Simulation summary

Formula & Symmetry & System & Functional & Result & expt. \\
\hline
Ni$_{2}$WCu & P4/mmm, No. 123 & - & DFT (r2SCAN) & lowest optical-branch frequency at the BZ center (negative for an imaginary mode) 133.0 cm^-1; coefficient of linear expansion at room temperature averaged over the three principal axes 9.314 10⁻⁶/K; mode-averaged Grüneisen parameter at room temperature 1.899; isobaric heat capacity at room temperature 96.36 J/(mol K); S(298.15 K) 124.64 J/(mol K) & - \\
BaYAgS$_{3}$ & Cmcm, No. 63 & - & PET-OMAD-S (machine-learned potential) & lowest optical-branch frequency at the BZ center (negative for an imaginary mode) 53.65 cm^-1; coefficient of linear expansion at room temperature averaged over the three principal axes 17.61 10⁻⁶/K; mode-averaged Grüneisen parameter at room temperature 1.718; isobaric heat capacity at room temperature 144.84 J/(mol K); S(298.15 K) 216.18 J/(mol K) & - \\
AgAlSiTe4 & I-4 & - & DFT (r2SCAN) & lowest optical-branch frequency at the BZ center (negative for an imaginary mode) 45.86 cm^-1; coefficient of linear expansion at room temperature averaged over the three principal axes 10.89 10⁻⁶/K; mode-averaged Grüneisen parameter at room temperature 0.826; isobaric heat capacity at room temperature 164.92 J/(mol K); S(298.15 K) 280.84 J/(mol K) & - \\
RuRh & P-6m2 & - & DFT-PBEsol & lowest optical-branch frequency at the BZ center (negative for an imaginary mode) 178.5 cm^-1; coefficient of linear expansion at room temperature averaged over the three principal axes 6.696 10⁻⁶/K; α$_{⊥c}$(300 K) 6.370 10⁻⁶/K; linear thermal expansion coefficient parallel to the c axis at room temperature 7.350 10⁻⁶/K; mode-averaged Grüneisen parameter at room temperature 2.197; isobaric heat capacity at room temperature 48.50 J/(mol K) & - \\
TiNbC & R3m, No. 160 & - & DFT-PBEsol & lowest optical-branch frequency at the BZ center (negative for an imaginary mode) 220.0 cm^-1; coefficient of linear expansion at room temperature averaged over the three principal axes 4.535 10⁻⁶/K; mode-averaged Grüneisen parameter at room temperature 1.012; isobaric heat capacity at room temperature 59.31 J/(mol K); S(298.15 K) 59.31 J/(mol K) & - \\
TiRuPtAl & P4mm, No. 99 & - & DFT (r2SCAN) & lowest optical-branch frequency at the BZ center (negative for an imaginary mode) 126.0 cm^-1; coefficient of linear expansion at room temperature averaged over the three principal axes 8.426 10⁻⁶/K; α$_{⊥c}$(300 K) 7.319 10⁻⁶/K; linear thermal expansion coefficient parallel to the c axis at room temperature 10.64 10⁻⁶/K; mode-averaged Grüneisen parameter at room temperature 2.067; isobaric heat capacity at room temperature 94.12 J/(mol K) & - \\
ZrSnTe & P4/nmm, No. 129 & - & PET-OMAD-S (machine-learned potential) & lowest optical-branch frequency at the BZ center (negative for an imaginary mode) 77.82 cm^-1; coefficient of linear expansion at room temperature averaged over the three principal axes 11.14 10⁻⁶/K; α$_{⊥c}$(300 K) 13.68 10⁻⁶/K; linear thermal expansion coefficient parallel to the c axis at room temperature 6.082 10⁻⁶/K; mode-averaged Grüneisen parameter at room temperature 1.737; isobaric heat capacity at room temperature 73.41 J/(mol K) & - \\
Y$_{2}$S$_{2}$Se & Immm, No. 71 & - & DFT-PBEsol & lowest optical-branch frequency at the BZ center (negative for an imaginary mode) 57.10 cm^-1; orientationally averaged electronic relative permittivity ε$_{r}$,∞ 6.593; coefficient of linear expansion at room temperature averaged over the three principal axes 6.899 10⁻⁶/K; mode-averaged Grüneisen parameter at room temperature 0.726; isobaric heat capacity at room temperature 116.85 J/(mol K); S(298.15 K) 167.90 J/(mol K) & - \\
Cs$_{2}$Te$_{5}$ & C2/m, No. 12 & - & DFT-PBEsol & lowest optical-branch frequency at the BZ center (negative for an imaginary mode) 43.14 cm^-1; coefficient of linear expansion at room temperature averaged over the three principal axes 27.77 10⁻⁶/K; mode-averaged Grüneisen parameter at room temperature 1.433; isobaric heat capacity at room temperature 178.64 J/(mol K); S(298.15 K) 376.46 J/(mol K) & - \\
LiPtGa$_{2}$ & Fm$\bar{3}$m, No. 225 & - & DFT-PBEsol & lowest optical-branch frequency at the BZ center (negative for an imaginary mode) 136.1 cm^-1; coefficient of linear expansion at room temperature averaged over the three principal axes 15.39 10⁻⁶/K; mode-averaged Grüneisen parameter at room temperature 2.013; isobaric heat capacity at room temperature 95.12 J/(mol K); S(298.15 K) 136.16 J/(mol K) & - \\
Sc$_{2}$Te$_{3}$ & R$\bar{3}$c, No. 167 & - & DFT (r2SCAN) & lowest optical-branch frequency at the BZ center (negative for an imaginary mode) 59.50 cm^-1; coefficient of linear expansion at room temperature averaged over the three principal axes 10.04 10⁻⁶/K; mode-averaged Grüneisen parameter at room temperature 1.196; isobaric heat capacity at room temperature 121.25 J/(mol K); S(298.15 K) 200.20 J/(mol K) & - \\
ScAuO$_{2}$ & R$\bar{3}$m, No. 166 & - & DFT-PBEsol & lowest optical-branch frequency at the BZ center (negative for an imaginary mode) 111.1 cm^-1; orientationally averaged electronic relative permittivity ε$_{r}$,∞ 7.619; α$_{⊥c}$(300 K) 8.719 10⁻⁶/K; linear thermal expansion coefficient parallel to the c axis at room temperature -2.707 10⁻⁶/K; isobaric heat capacity at room temperature 80.56 J/(mol K); S(298.15 K) 99.04 J/(mol K) & - \\
α′-Ga$_{2}$S$_{3}$ & Cc, No. 9 & - & DFT (r2SCAN) & lowest optical-branch frequency at the BZ center (negative for an imaginary mode) 76.95 cm^-1; coefficient of linear expansion at room temperature averaged over the three principal axes 9.070 10⁻⁶/K; mode-averaged Grüneisen parameter at room temperature 0.601; isobaric heat capacity at room temperature 111.05 J/(mol K); S(298.15 K) 139.75 J/(mol K) & heat capacity 25 cal/(mol K) (298 K), standard entropy 142.3 J/(mol K) (298 K) \\
ordered Si$_{0.5}$Ge$_{0.5}$ & I2$_{1}$2$_{1}$2$_{1}$, No. 24 & - & DFT (r2SCAN) & lowest optical-branch frequency at the BZ center (negative for an imaginary mode) 106.8 cm^-1; coefficient of linear expansion at room temperature averaged over the three principal axes 4.034 10⁻⁶/K; mode-averaged Grüneisen parameter at room temperature 0.616; isobaric heat capacity at room temperature 21.44 J/(mol K); S(298.15 K) 24.78 J/(mol K) & - \\
ordered Cd$_{0.5}$Hg$_{0.5}$S & I$\bar{4}$2d, No. 122 & - & DFT-PBEsol & lowest optical-branch frequency at the BZ center (negative for an imaginary mode) 30.71 cm^-1; coefficient of linear expansion at room temperature averaged over the three principal axes 2.484 10⁻⁶/K; mode-averaged Grüneisen parameter at room temperature 0.294; isobaric heat capacity at room temperature 46.64 J/(mol K); S(298.15 K) 80.32 J/(mol K) & - \\
RhPtNiAl$_{3}$ & P4mm, No. 99 & - & PET-OMAD-S (machine-learned potential) & lowest optical-branch frequency at the BZ center (negative for an imaginary mode) 79.18 cm^-1; coefficient of linear expansion at room temperature averaged over the three principal axes 12.95 10⁻⁶/K; mode-averaged Grüneisen parameter at room temperature 2.385; isobaric heat capacity at room temperature 139.74 J/(mol K); S(298.15 K) 177.54 J/(mol K) & - \\
cubic Laves phase NbCr$_{2}$ & - & - & PET-OMAD-S (machine-learned potential) & lowest optical-branch frequency at the BZ center (negative for an imaginary mode) 162.6 cm^-1; coefficient of linear expansion at room temperature averaged over the three principal axes 8.112 10⁻⁶/K; mode-averaged Grüneisen parameter at room temperature 1.517; isobaric heat capacity at room temperature 70.62 J/(mol K); S(298.15 K) 93.15 J/(mol K) & heat capacity 17.464 cal/(mol K) (298 K), standard entropy 83.7 J/(mol K) (cubic, 298 K) \\
BeHgS$_{2}$ & R3m, No. 160 & - & DFT (r2SCAN) & lowest optical-branch frequency at the BZ center (negative for an imaginary mode) 55.24 cm^-1; coefficient of linear expansion at room temperature averaged over the three principal axes 8.743 10⁻⁶/K; α$_{⊥c}$(300 K) 13.70 10⁻⁶/K; linear thermal expansion coefficient parallel to the c axis at room temperature -1.179 10⁻⁶/K; mode-averaged Grüneisen parameter at room temperature 0.971; isobaric heat capacity at room temperature 87.12 J/(mol K) & - \\
Ba$_{2}$ScZrO$_{6}$ & Fm$\bar{3}$m, No. 225 & - & DFT (r2SCAN) & lowest optical-branch frequency at the BZ center (negative for an imaginary mode) 77.35 cm^-1; coefficient of linear expansion at room temperature averaged over the three principal axes 7.340 10⁻⁶/K; mode-averaged Grüneisen parameter at room temperature 1.290; isobaric heat capacity at room temperature 218.2 J/(mol K); S(298.15 K) 262.9 J/(mol K) & - \\
CdSiSb2 & I-42d & - & DFT (r2SCAN) & lowest optical-branch frequency at the BZ center (negative for an imaginary mode) 39.12 cm^-1; coefficient of linear expansion at room temperature averaged over the three principal axes 5.650 10⁻⁶/K; mode-averaged Grüneisen parameter at room temperature 0.681; isobaric heat capacity at room temperature 93.68 J/(mol K); S(298.15 K) 154.60 J/(mol K) & - \\
MoGeSi & I4mm, No. 107 & - & PET-OMAD-S (machine-learned potential) & lowest optical-branch frequency at the BZ center (negative for an imaginary mode) 200.2 cm^-1; coefficient of linear expansion at room temperature averaged over the three principal axes 8.418 10⁻⁶/K; α$_{⊥c}$(300 K) 7.946 10⁻⁶/K; linear thermal expansion coefficient parallel to the c axis at room temperature 9.363 10⁻⁶/K; mode-averaged Grüneisen parameter at room temperature 1.771; isobaric heat capacity at room temperature 67.92 J/(mol K) & - \\
GaAlO3 & R3c & - & PET-OMAD-S (machine-learned potential) & lowest optical-branch frequency at the BZ center (negative for an imaginary mode) 192.0 cm^-1; coefficient of linear expansion at room temperature averaged over the three principal axes 6.643 10⁻⁶/K; mode-averaged Grüneisen parameter at room temperature 1.386; isobaric heat capacity at room temperature 88.95 J/(mol K); S(298.15 K) 69.15 J/(mol K) & - \\
AgAlTe$_{2}$ & P$\bar{4}$m2, No. 115 & - & PET-OMAD-S (machine-learned potential) & lowest optical-branch frequency at the BZ center (negative for an imaginary mode) 43.61 cm^-1; coefficient of linear expansion at room temperature averaged over the three principal axes 6.599 10⁻⁶/K; mode-averaged Grüneisen parameter at room temperature 0.733; isobaric heat capacity at room temperature 95.08 J/(mol K); S(298.15 K) 167.36 J/(mol K) & - \\
In2Ga2P3As & Cmm2 & - & PET-OMAD-S (machine-learned potential) & lowest optical-branch frequency at the BZ center (negative for an imaginary mode) 57.81 cm^-1; coefficient of linear expansion at room temperature averaged over the three principal axes 4.467 10⁻⁶/K; mode-averaged Grüneisen parameter at room temperature 0.559; isobaric heat capacity at room temperature 182.00 J/(mol K); S(298.15 K) 255.84 J/(mol K) & - \\
InGaAl2P4 & Amm2 & - & PET-OMAD-S (machine-learned potential) & lowest optical-branch frequency at the BZ center (negative for an imaginary mode) 54.49 cm^-1; coefficient of linear expansion at room temperature averaged over the three principal axes 3.818 10⁻⁶/K; mode-averaged Grüneisen parameter at room temperature 0.529; isobaric heat capacity at room temperature 172.88 J/(mol K); S(298.15 K) 205.68 J/(mol K) & - \\
SrMg$_{2}$Bi$_{2}$ & P$\bar{3}$m1, No. 164 & - & DFT-PBEsol & lowest optical-branch frequency at the BZ center (negative for an imaginary mode) 54.99 cm^-1; coefficient of linear expansion at room temperature averaged over the three principal axes 15.32 10⁻⁶/K; α$_{⊥c}$(300 K) 13.58 10⁻⁶/K; linear thermal expansion coefficient parallel to the c axis at room temperature 18.81 10⁻⁶/K; mode-averaged Grüneisen parameter at room temperature 1.310; isobaric heat capacity at room temperature 122.15 J/(mol K) & - \\
LaVO$_{4}$ & I4$_{1}$/a, No. 88 & initial symmetry C2/c & DFT (r2SCAN) & lowest optical-branch frequency at the BZ center (negative for an imaginary mode) 107.7 cm^-1; coefficient of linear expansion at room temperature averaged over the three principal axes 6.905 10⁻⁶/K; mode-averaged Grüneisen parameter at room temperature 1.184; isobaric heat capacity at room temperature 114.12 J/(mol K); S(298.15 K) 122.40 J/(mol K) & LaVO4 (P21/c): linear thermal expansion coefficient 9.74 10⁻⁶/K (303 to 1173 K, high-temperature powder XRD) \\
Sn$_{3}$SeTe$_{2}$ & P$\bar{3}$m1, No. 164 & - & DFT-PBEsol & lowest optical-branch frequency at the BZ center (negative for an imaginary mode) 32.84 cm^-1; coefficient of linear expansion at room temperature averaged over the three principal axes 19.55 10⁻⁶/K; α$_{⊥c}$(300 K) 20.06 10⁻⁶/K; linear thermal expansion coefficient parallel to the c axis at room temperature 18.53 10⁻⁶/K; mode-averaged Grüneisen parameter at room temperature 2.138; isobaric heat capacity at room temperature 153.00 J/(mol K) & - \\
YGa$_{3}$ & Pm$\bar{3}$m, No. 221 & - & DFT-PBEsol & lowest optical-branch frequency at the BZ center (negative for an imaginary mode) 90.57 cm^-1; coefficient of linear expansion at room temperature averaged over the three principal axes 17.72 10⁻⁶/K; mode-averaged Grüneisen parameter at room temperature 1.868; isobaric heat capacity at room temperature 100.12 J/(mol K); S(298.15 K) 155.04 J/(mol K) & - \\
InAl$_{2}$As$_{3}$ & Pmn2$_{1}$, No. 31 & - & DFT (r2SCAN) & lowest optical-branch frequency at the BZ center (negative for an imaginary mode) 49.47 cm^-1; coefficient of linear expansion at room temperature averaged over the three principal axes 4.463 10⁻⁶/K; mode-averaged Grüneisen parameter at room temperature 0.610; isobaric heat capacity at room temperature 135.84 J/(mol K); S(298.15 K) 184.44 J/(mol K) & - \\
CaMg3 & P63/mmc & - & DFT (r2SCAN) & lowest optical-branch frequency at the BZ center (negative for an imaginary mode) 73.87 cm^-1; coefficient of linear expansion at room temperature averaged over the three principal axes 21.07 10⁻⁶/K; α$_{⊥c}$(300 K) 21.44 10⁻⁶/K; linear thermal expansion coefficient parallel to the c axis at room temperature 20.34 10⁻⁶/K; mode-averaged Grüneisen parameter at room temperature 1.338; isobaric heat capacity at room temperature 98.72 J/(mol K) & - \\
BaSrAuP & F$\bar{4}$3m, No. 216 & - & DFT-PBEsol & lowest optical-branch frequency at the BZ center (negative for an imaginary mode) 68.65 cm^-1; coefficient of linear expansion at room temperature averaged over the three principal axes 16.99 10⁻⁶/K; mode-averaged Grüneisen parameter at room temperature 1.620; isobaric heat capacity at room temperature 99.88 J/(mol K); S(298.15 K) 188.00 J/(mol K); linear birefringence (e-ray index minus o-ray index) 0.000 & - \\